Computed values

Q: What does DFT (LDA) give for zinc-blende CdTe [F-43m] (+1.5% biaxial strain in the (001) plane)?
A: The volume is 33.2 Å³ per atom.
As measured, unstrained CdTe (F-43m) has a volume of 34.01 Å³/atom (diffraction).

Q: What does DFT-PBE give for Mn2Co2C [P4/mmm]?
A: The volume is 10.7 Å³ per atom.

Task: estimate the r2SCAN+rVV10 result for Bi3I3O2S [P4mm].
Answer: conduction-band effective mass 0.30 m_e

Task: estimate the HSE06+D3 result for alpha-Cl3Mo.
Answer: heat of formation -1.14 eV atom⁻¹
In experiments on it, the formation enthalpy is -1.045 eV/atom (α, 298.15 K).

Task: estimate the DFT (r2SCAN) result for Cu3Ni2O5 [P1].
Answer: net magnetic moment μ 0.00 Bohr magnetons per atom

Q: What does PBEsol, at 300 K with vibrations give for PrRuC2 [Amm2]?
A: The vibrationally corrected PBEsol equilibrium volume at room temperature is 14.60 Å³ per atom.

Task: estimate the DFT (LDA) result for rocksalt BaS (1 GPa).
Answer: calculated Eg (direct) 1.933 eV
Measurements on BaS (NaCl structure, Fm-3m) at ambient pressure find a smallest direct gap of 3.94 eV (2 K, at X).

Task: estimate the r2SCAN+rVV10 result for rubidium potassium gold selenide (Rb2KAuSe2) [R3m].
Answer: volume 35.6 Å³ per atom